Ag2GaSc (#225); r2SCAN; shear modulus 20 GPa; Young's modulus 57 GPa
Ta13Nb2 (P42/mnm); r2SCAN; shear modulus 62 GPa; Young's modulus 168 GPa
F6K2MoNa (#225); r2SCAN+U; shear modulus 25 GPa; Young's modulus 64 GPa
Fe7Ga3 (#12); r2SCAN; shear modulus 50 GPa; Young's modulus 135 GPa
Ba5O6Y (#12); r2SCAN; shear modulus 42 GPa; Young's modulus 107 GPa
Ta3CoAl2C (Fd-3m); r2SCAN; shear modulus 169 GPa; Young's modulus 407 GPa; Poisson ratio 0.20; density 11.6 g/cm³; hydrostatic bulk modulus 229 GPa; universal anisotropy index 0.00
Cu3Ni2Sc4 (#164); r2SCAN; shear modulus 29.3 GPa; Young's modulus 80.0 GPa; Poisson ratio 0.37; density 5.70 g/cm³; hydrostatic bulk modulus 97.9 GPa; universal anisotropy index 0.74
zircon-type HoO4V; r2SCAN; shear modulus 56.1 GPa; Young's modulus 149 GPa; Poisson ratio 0.33; density 5.92 g/cm³; hydrostatic bulk modulus 146 GPa; universal anisotropy index 2.3 [experiment: bulk modulus = 143 GPa (powder, high-pressure X-ray diffraction in argon)]